Computed values

rVV10 gives In₃Se₄ (space group R3̄m, no. 166) an elastic constant C33 of 48.42 GPa, an elastic constant C44 of 12.76 GPa and a Poisson's ratio (Hill average) of 0.304.
PBE0 gives bertrandite Be₄Si₂O₉H₂ an elastic constant C33 of 237 GPa, an elastic constant C44 of 94.1 GPa and an elastic constant C66 of 65.4 GPa.
DFT (r2SCAN) gives In₃Sc₂La (space group P4/mmm, no. 123) an elastic constant C33 of 89.24 GPa, an elastic constant C44 of 53.44 GPa and a Poisson's ratio (Hill average) of 0.319.
DFT (PBEsol) gives CaCdC2N4 (space group R-3m) (1 + 1 superlattice) an elastic constant C33 of 235.5 GPa, an elastic constant C44 of 8.89 GPa, a Poisson's ratio (Hill average) of 0.384, a longitudinal speed of sound in a polycrystal of 5.683 km/s, a transverse speed of sound in a polycrystal of 2.464 km/s and an elastic Debye temperature of 346.4 K.
DFT (PBEsol) predicts that CuAgBaSb₂ (space group P4/nmm, no. 129) has an elastic constant C33 of 96.06 GPa, an elastic constant C44 of 35.82 GPa, a Poisson's ratio (Hill average) of 0.309, a longitudinal speed of sound in a polycrystal of 3.703 km/s, a transverse speed of sound in a polycrystal of 1.947 km/s and an elastic Debye temperature of 224.2 K.
optB86b-vdW predicts that inyoite (CaB₃O₃(OH)₅·4H₂O) (remark: it relaxed far from the starting structure) has an elastic constant C33 of 54.1 GPa, an elastic constant C44 of 26.6 GPa and an elastic constant C66 of 16.1 GPa.
In the lab, Li (Im-3m) shows a C44 of 8.78 GPa (bcc, single crystal, 298 K). DFT (PBE) predicts that body-centered cubic Li has an elastic constant C33 of 15.0 GPa, an elastic constant C44 of 11.3 GPa and an elastic constant C66 of 11.3 GPa.
HISS gives MgSc3Pt2 (space group P4/mmm) an elastic constant C33 of 113.4 GPa, an elastic constant C44 of 63.15 GPa, a Poisson's ratio (Hill average) of 0.254, a longitudinal speed of sound in a polycrystal of 4.624 km/s, a transverse speed of sound in a polycrystal of 2.657 km/s and an elastic Debye temperature of 328.1 K.
Experiment gives ZnTm (Pm-3m) a C44 of 52.2 GPa (300 K). r2SCAN+D3 predicts that CsCl-type ZnTm has an elastic constant C33 of 112 GPa, an elastic constant C44 of 59.4 GPa and an elastic constant C66 of 59.4 GPa.
Experiment gives VHoO4 (I41/amd) a C33 of 310.5 GPa, a C44 of 48.5 GPa and a C66 of 16.07 GPa. optB86b-vdW predicts that VHoO₄ (space group I4₁/amd, no. 141) has an elastic constant C33 of 316 GPa, an elastic constant C44 of 47.0 GPa and an elastic constant C66 of 18.0 GPa.
hybrid DFT (HSE06) gives ZrNbSn2Sb2 (space group P4mm) an elastic constant C33 of 237.9 GPa, an elastic constant C44 of 58.17 GPa, a Poisson's ratio (Hill average) of 0.232, a longitudinal speed of sound in a polycrystal of 4.979 km/s, a transverse speed of sound in a polycrystal of 2.940 km/s and an elastic Debye temperature of 343.2 K.
DFT (PBEsol) predicts that SnCuNa₂Cl₆ (space group R3, no. 146) has an elastic constant C33 of 49.47 GPa, an elastic constant C44 of 12.16 GPa, a Poisson's ratio (Hill average) of 0.351, a longitudinal speed of sound in a polycrystal of 3.980 km/s, a transverse speed of sound in a polycrystal of 1.907 km/s and an elastic Debye temperature of 223.0 K.
hybrid DFT (HSE06) gives Y2NBi (space group P4/nmm) an elastic constant C33 of 136.5 GPa, an elastic constant C44 of 22.18 GPa and a Poisson's ratio (Hill average) of 0.346.
hybrid DFT (HSE06) predicts that Ba4MgCd (space group P4/mmm) has an elastic constant C33 of 20.11 GPa, an elastic constant C44 of 8.81 GPa, a Poisson's ratio (Hill average) of 0.210, a longitudinal speed of sound in a polycrystal of 2.582 km/s, a transverse speed of sound in a polycrystal of 1.565 km/s and an elastic Debye temperature of 140.2 K.
DFT (PBEsol) gives AlAgMg₂Ba (space group I4mm, no. 107) an elastic constant C33 of 41.55 GPa, an elastic constant C44 of 15.01 GPa, a Drude plasma energy (mean over directions) of 3.891 eV, a Drude plasma energy (in the basal plane) of 3.554 eV, a Drude plasma energy (along c) of 4.490 eV and a resistivity times mean free path, ρλ (mean over directions) of 16.88 10⁻¹⁶ Ω m².
r2SCAN+D4 gives bixbyite In₂O₃ an elastic constant C33 of 256 GPa, an elastic constant C44 of 66.0 GPa and an elastic constant C66 of 66.0 GPa.